Calculated properties

trigonal cesium antimony chloride (P321), geometry optimized at the r²SCAN+rVV10 level / HISS / calculated Eg 3.17 eV; vs measured: optical gap = 2.86 eV (single crystal, 295 K, UV-vis absorption edge)
NbCo3O8 (P1) / hybrid DFT (HSE06) / calculated Eg 2.26 eV